{"formula": "Nb₁₁Ru", "sg": "Immm, no. 71", "xc": "r2SCAN", "product of resistivity and electron mean free path along the least favourable axis [×10⁻¹⁶ Ω m²]": 8.37}
{"formula": "low quartz (SiO₂)", "xc": "r2SCAN", "shear modulus μ [GPa]": 44.2, "elastic modulus [GPa]": 95.6, "transverse contraction ratio": 0.08, "theoretical density [g cm⁻³]": 2.63, "modulus of hydrostatic compression [GPa]": 37.8, "universal anisotropy": 0.90, "expt.": "shear modulus 44.3 GPa (295 K, Voigt-Reuss-Hill average of measured elastic constants), Young's modulus 76 GPa (quartz, single crystal, whisker, along whisker axis), Poisson's ratio 0.08 (α-quartz, isotropic average), density 2.65 g/cm³ (β-quartz (low-temperature, trigonal), 298 K), bulk modulus 38 GPa (trigonal, polycrystal, 293 K)"}
{"formula": "CaPd₂PtB", "sg": "P4/mmm, no. 123", "xc": "r2SCAN", "V/N [Å³/atom]": 15.6}
{"formula": "V₄CrAl₃", "sg": "Pmmm, no. 47", "xc": "r2SCAN", "product of resistivity and electron mean free path along the least favourable axis [×10⁻¹⁶ Ω m²]": 58.9}
{"formula": "C₁₆H₂₈Cl₂Pt", "sg": "P-1, no. 2", "xc": "r2SCAN+rVV10", "energy offset between the first and second valence bands [eV]": 0.32}
{"formula": "Zr2Te4O11Cl2", "sg": "P-1", "xc": "r2SCAN+rVV10", "occupation n_3p per Cl atom": 5.6, "centre of gravity of the occupied Cl 3p states with respect to the top of the valence band [eV]": -1.17, "occupation n_2p per O atom": 5.0, "centre of gravity of the occupied O 2p states with respect to the top of the valence band [eV]": -2.66}
{"formula": "tetragonal BaNi₂As₂", "case": "(101) face, terminated by a half layer of Ba over Ni", "xc": "r2SCAN", "surface energy per unit area [J/m2]": 0.78}
{"formula": "C", "sg": "R-3m", "case": "(0001) surface, ending in C over C", "xc": "r2SCAN+rVV10", "surface relaxation Δz of the outer C atoms (relative to the slab center, outward positive) [Å]": 0.01}
{"formula": "1T-TiS2", "sg": "P-3m1", "xc": "r2SCAN+rVV10", "lattice vibrational free energy at 50 K [meV atom⁻¹]": 43, "lattice vibrational free energy at 100 K [meV atom⁻¹]": 41, "lattice vibrational free energy at 200 K [meV atom⁻¹]": 28, "lattice vibrational free energy at 298 K [meV atom⁻¹]": 6}
{"formula": "MgV₄O₈", "sg": "Cm, no. 8", "xc": "r2SCAN+U", "Mg-site V_zz [×10²¹ V/m²]": 2.95, "quadrupole asymmetry parameter for magnesium": 0.16, "magnitude of e²qQ/h at the Mg site [MHz]": 14.2, "highest ν_NQR(Mg) [MHz]": 4.24}
{"formula": "Cs3Tm11Te18", "sg": "C2/m", "xc": "r2SCAN+rVV10", "occupation n_5p per Cs atom": 6.0, "centre of gravity of the occupied Cs 5p states with respect to the top of the valence band [eV]": -8.74, "occupation n_5d per Tm atom": 1.9, "occupation n_5s per Te atom": 1.7, "centre of gravity of the occupied Te 5s states with respect to the top of the valence band [eV]": -10.47, "occupation n_5p per Te atom": 4.6}
{"formula": "C₁₇H₉ClN₂O₂", "sg": "P-1, no. 2", "xc": "r2SCAN+rVV10", "energy above hull (E_hull) [meV atom⁻¹]": 276, "E_coh per atom [eV/atom]": 5.54, "theoretical density [g cm⁻³]": 1.59}
{"formula": "tetragonal LaOCl", "case": "at a temperature of 600 K", "xc": "r2SCAN", "median group velocity of heat-carrying phonons along the direction of lowest thermal conductivity [km/s]": 1.6, "median lifetime of the phonons responsible for heat conduction along the hardest heat-flow direction [ps]": 4.6}
{"formula": "RbKThCl₆", "sg": "P-31c, no. 163", "xc": "r2SCAN", "r2SCAN-calculated gap in the absence of spin-orbit effects [eV]": 5.30}
{"formula": "NbRh₂Pt", "sg": "P4/mmm, no. 123", "xc": "r2SCAN", "remark": "metallic, and in good metals electrons carry most of the heat", "electronic heat conductivity λ_e at 300 K by the Wiedemann–Franz–Lorenz law [W/(m K)]": 41, "ratio of bulk modulus to shear modulus": 1.94, "speed of longitudinal sound waves [km/s]": 5.80, "shear sound velocity [km/s]": 3.21, "v_m [km/s]": 3.57, "Debye temperature θ_D [K]": 433, "amorphous limit of the lattice thermal conductivity [W/(m K)]": 1.1}
{"formula": "CaMgAg", "sg": "P-62m, no. 189", "xc": "r2SCAN", "Ca-site V_zz [×10²¹ V/m²]": -0.48, "quadrupole asymmetry parameter for calcium": 0.58, "magnitude of e²qQ/h at the Ca site [MHz]": 0.476, "highest ν_NQR(Ca) [MHz]": 0.098, "Mg-site V_zz [×10²¹ V/m²]": -0.45, "quadrupole asymmetry parameter for magnesium": 0.79}
{"formula": "Cs₂NaIrCl₆", "sg": "Fm-3m, no. 225", "xc": "PBEsol", "wavenumber of the lowest-lying optical phonon at the Brillouin zone centre (negative if imaginary) [cm^-1]": 48.57, "ε_∞ (isotropic average)": 3.344, "static refractive index n(0) averaged over directions": 1.829, "refractive index difference n_e − n_o": 0.000}
{"formula": "Cs₂PdI₃Br", "sg": "Amm2, no. 38", "xc": "r2SCAN+rVV10", "Cs-site V_zz [×10²¹ V/m²]": 3.39, "quadrupole asymmetry parameter for cesium": 0.96, "magnitude of e²qQ/h at the Cs site [MHz]": 0.281, "highest ν_NQR(Cs) [MHz]": 0.054, "Br-site V_zz [×10²¹ V/m²]": 33.2, "quadrupole asymmetry parameter for bromine": 0.25}
{"formula": "SrLaRh2N2", "sg": "P-4m2", "case": "neutral Sr vacancy, 24-atom cell", "xc": "HSE06", "remark": "doubtful", "DOS within ~0.4 eV of E_F [states/eV per atom]": 0.286}
{"formula": "CeCoOs", "sg": "Imma, no. 74", "xc": "r2SCAN", "total DOS at the Fermi energy calculated with SOC [per eV per atom]": 1.05}
{"formula": "BaCoO2", "sg": "P3121", "xc": "r2SCAN+U and HSE06", "maximum TSM electromechanical coupling k² [%]": 9.2, "max. e31,f (clamped film) [C m⁻²]": 0.89, "energy harvesting figure of merit in the optimum orientation [GPa]": 7.1}
{"formula": "LaYAuZn", "sg": "P4mm", "xc": "r2SCAN", "occupation n_5d per La atom": 2.5, "DOS-weighted average of E − E_F over occupied La 5d states [eV]": -1.80, "occupation n_4f per La atom": 0.2, "DOS-weighted average of E − E_F over occupied La 4f states [eV]": -1.34, "occupation n_4d per Y atom": 2.3, "DOS-weighted average of E − E_F over occupied Y 4d states [eV]": -2.25}
{"formula": "NbSnS₂Se₂", "sg": "P-3m1, no. 164", "xc": "r2SCAN+rVV10", "formation energy [eV/atom]": -0.76}
{"formula": "La₂Zn₅Si₃", "sg": "P4mm, no. 99", "xc": "r2SCAN", "electronic density of states at the Fermi level N(E_F) [per eV per atom]": 0.19}